Computed values

compound	symmetry	system	theory	remark	result	experimental value
Hf<sub>2</sub>Pt<sub>3</sub>S<sub>7</sub>Se<sub>3</sub>	-	neutral Pt on the Hf site (PtHf) (next to 1 S and 5 Se) in a sheet, 30 atoms per supercell, pure elements as reference	DFT-r2SCAN	doubtful: it includes the strain energy of another functional's geometry	energy of formation 3.64 eV	-
Zr<sub>5</sub>TiRh<sub>6</sub>	C2/m, no. 12	-	DFT-r2SCAN	-	Zr 4d electron count per atom (filled states) 2.9; Zr 4d-band center vs. E<sub>F</sub> (occupied states) -2.62 eV; Ti 3d electron count per atom (filled states) 2.7; Ti 3d-band center vs. E<sub>F</sub> (occupied states) -2.66 eV; Rh 4d electron count per atom (filled states) 8.3; Rh 4d-band center vs. E<sub>F</sub> (occupied states) -3.11 eV	-
MgIn<sub>2</sub>Te<sub>2</sub>Se<sub>2</sub>	C2, no. 5	electrons	HSE06+SOC	-	thermopower S with 1e+18 carriers/cm³ at 300 K -278 μV K⁻¹; thermopower S with 1e+19 carriers/cm³ at 300 K -111 μV K⁻¹; thermopower S with 1e+20 carriers/cm³ at 300 K -39 μV K⁻¹	-
TiNbCAs	P-3m1, no. 164	(11-20) face, thickness t = 4.9 Å	optB88-vdW	-	work function Φ 4.09 eV	-
La<sub>2</sub>NiPd<sub>3</sub>As<sub>4</sub>	P-4m2, no. 115	-	DFT-r2SCAN	-	magnitude of C<sub>Q</sub>(Ni) 2.02 MHz; highest nuclear quadrupole resonance frequency of nickel 1.01 MHz	-
MgCdZn<sub>2</sub>O<sub>4</sub>	Cmmm, no. 65	-	vdW-DF2	-	cell volume per atom 11.5 Å³ per atom	-
Tl3Tm2ScTe6	C2/m	-	r2SCAN+rVV10	-	distance between the nearest scandium and tellurium atoms 2.96 Å; distance between the nearest thulium and tellurium atoms 3.03 Å; distance between the nearest thallium and tellurium atoms 3.41 Å	-
Ca<sub>2</sub>Pt<sub>3</sub>AuSi<sub>4</sub>	P-4m2, no. 115	-	DFT-r2SCAN	-	V<sub>zz</sub> at the Ca nucleus 1.03 ×10²¹ V/m²; EFG asymmetry parameter η at the Ca site 0.33; magnitude of C<sub>Q</sub>(Ca) 1.02 MHz; highest nuclear quadrupole resonance frequency of calcium 0.216 MHz	-
C<sub>12</sub>H<sub>8</sub>CuN<sub>4</sub>O<sub>2</sub>	P-1, no. 2	-	r2SCAN+rVV10	-	electron effective mass m<sub>n</sub>* (density of states) 9.2 m0; effective conduction band density of states (300 K) 7e+20 per cm³; separation between the lowest conduction band and the next one of the same spin 0.00 eV; energy of the opposite-spin conduction band minimum above the CBM 0.33 eV; m<sub>h</sub>* 17 m0; valence band DOS mass 7.8 m0	-
TaMnFeIr	F-43m, no. 216	-	DFT-r2SCAN	-	mean atoms-in-molecules (AIM) charge on Ta 1.35 e; mean atoms-in-molecules (AIM) charge on Mn 0.66 e; mean atoms-in-molecules (AIM) charge on Fe -0.24 e; mean atoms-in-molecules (AIM) charge on Ir -1.77 e	-
Ru3Nb5O16	P1	neutral O vacancy	DFT-r2SCAN	-	vacancy-induced change in total magnetic moment 0.00 μ_B	-
Ca(OH)Cl·4H<sub>2</sub>O	P-1, no. 2	-	DFT-r2SCAN	-	r²SCAN bandgap excluding SOC 5.41 eV	-
cubic MgS (100)/cubic Dy<sub>2</sub>O<sub>3</sub> (110) interface	-	-	r2SCAN+rVV10 with HSE06 band edges	4f levels left out	band offset VBM(MgS) − VBM(Dy<sub>2</sub>O<sub>3</sub>) 1.41 eV; band offset CBM(MgS) − CBM(Dy<sub>2</sub>O<sub>3</sub>) -0.248 eV	-
Nb<sub>4</sub>V<sub>2</sub>C<sub>3</sub>P<sub>3</sub>	C2/c, no. 15	-	DFT-r2SCAN	-	Nb 4d partial density of states at the Fermi level per eV per Nb atom 0.45; V 3d partial density of states at the Fermi level per eV per V atom 1.07; C 2p partial density of states at the Fermi level per eV per C atom 0.073; P 3p partial density of states at the Fermi level per eV per P atom 0.12	-
Cu<sub>2</sub>GaBS<sub>4</sub>	I-4, no. 82	-	DFT-HSE06	-	calculated VBM–CBM gap 3.08 eV	-
2D heterostructure LaOBr/HfS<sub>2</sub>	-	-	r2SCAN+rVV10 with HSE06 band edges	this method failed a lab check: barrier for holes	band offset VBM(HfS<sub>2</sub>) − VBM(LaOBr) 1.02 eV	-
Y<sub>3</sub>AuGa<sub>3</sub>Ge<sub>2</sub>	P-62m, no. 189	-	DFT-r2SCAN	-	position of the reflectivity dip 630 nm; reflectivity at the dip 52 %	-
MgTi<sub>2</sub>(PO<sub>4</sub>)<sub>3</sub>	R-3c, no. 167	-	r2SCAN+U	-	magnitude of C<sub>Q</sub>(Ti) 26.1 MHz; highest nuclear quadrupole resonance frequency of titanium 5.60 MHz; V<sub>zz</sub> at the P nucleus 1.22 ×10²¹ V/m²; EFG asymmetry parameter η at the P site 0.41	-
V<sub>4</sub>GeSiN<sub>2</sub>	P-6m2, no. 187	(11-20) face, thickness t = 4.4 Å	PBEsol+DMFT	-	largest screened d-shell local moment in the paramagnetic phase 0.412 μ_B; largest instantaneous d-shell magnetic moment 1.859 μ_B; m*/m<sub>band</sub> 1.371	-
V<sub>2</sub>Ni<sub>3</sub>Rh<sub>4</sub>	C2/m, no. 12	-	DFT-r2SCAN	-	E<sub>form</sub> -0.26 eV/atom	-
Ba<sub>4</sub>YPt<sub>3</sub>O<sub>12</sub>	C2/m, no. 12	(20-1) face, terminated by Y over Ba and, on the other side, terminated by Ba over 3 O	DFT-r2SCAN	-	γ<sub>avg</sub> 1.11 J m⁻²; average isotropic surface stress (positive = tensile) 0.7 N/m	-
CuGeAsS	R3m, no. 160	-	DFT-r2SCAN	-	E<sub>form</sub> -0.26 eV/atom	-
GdSbAt<sub>6</sub>	C2, no. 5	-	r2SCAN+rVV10	-	m(Gd) 7.03 μ_B	-
YHgPb	P6<sub>3</sub>mc, no. 186	-	DFT-HSE06	-	compression modulus 56 GPa	-
TaS<sub>2</sub>Br	Cmcm, no. 63	-	r2SCAN+rVV10	-	hull distance 20 meV atom⁻¹; cohesive energy 5.04 eV/atom; D<sub>calc</sub> 6.50 g/cm3; formation enthalpy with spin-orbit coupling -1.037 eV/atom	-
Zr<sub>3</sub>NiC	Cmcm, no. 63	-	DFT-r2SCAN	-	Bader volume averaged over Zr sites 15.4 Å3; Bader volume averaged over Ni sites 22.6 Å3; Bader volume averaged over C sites 14.8 Å3	-
Rb<sub>2</sub>PdH<sub>4</sub>	P4<sub>2</sub>/mnm, no. 136	-	DFT-r2SCAN	-	rms vibrational amplitude of rubidium in the c direction at 298 K 0.184 Å; root mean square atomic displacement (Rb, ⊥ c, 298 K) 0.170 Å; rms vibrational amplitude of palladium in the c direction at 298 K 0.155 Å; root mean square atomic displacement (Pd, ⊥ c, 298 K) 0.146 Å; rms vibrational amplitude of hydrogen in the c direction at 298 K 0.207 Å; root mean square atomic displacement (H, ⊥ c, 298 K) 0.226 Å	-
Hf<sub>3</sub>Zr<sub>4</sub>	P6<sub>3</sub>/m, no. 176	-	DFT-r2SCAN	-	electronic DOS at the Fermi energy 0.72 per eV per atom	-
P42/mnm GeO2(110) on Fm-3m HfO2(110)	-	-	r2SCAN+rVV10	-	work of separation W<sub>sep</sub> 1.68 J m⁻²; closest atomic contact across the interface 1.78 Å; interface dipole barrier 2.92 eV	-
MoS0.743Se1.257	R3m	random alloy	DFT-HSE06	-	calculated E<sub>g</sub> (with SOC) 1.43 eV; calculated direct band gap 1.99 eV; calculated bowing parameter b of the energy gap 0.00 eV	-
Zr<sub>2</sub>Ag<sub>5</sub>B<sub>2</sub>	P-3m1, no. 164	-	DFT-r2SCAN	-	D<sub>calc</sub> 8.52 g/cm3; decomposition energy (negative if stable) 76 meV atom⁻¹; cohesive energy 4.54 eV/atom; Fermi-level density of states 0.34 per eV per atom	-
erlichmanite (OsS<sub>2</sub>)	-	-	r2SCAN+rVV10, corrected for spin-orbit coupling	-	E<sub>form</sub> -0.51 eV/atom	formation enthalpy = -147 kJ/mol